Calculations on ScTl3S3 (No. 11) with r2SCAN+rVV10 shifted to the HSE06 gap yield a refractive index in the long-wavelength limit of 2.92, a clamped-ion dielectric permittivity ε(∞) of 8.55, a refractive index at 589 nm of 3.38, a birefringence Δn at long wavelengths of 0.106, an optical birefringence at 589 nm of 0.166 and a direct absorption onset at α = 1 μm⁻¹ of 2.43 eV.
With r2SCAN+D4, we obtain for Pt2Te3 (No. 166) a cell volume per atom of 24.1 Å3/atom. As measured, it has a volume of 23.54 Å³/atom (diffraction).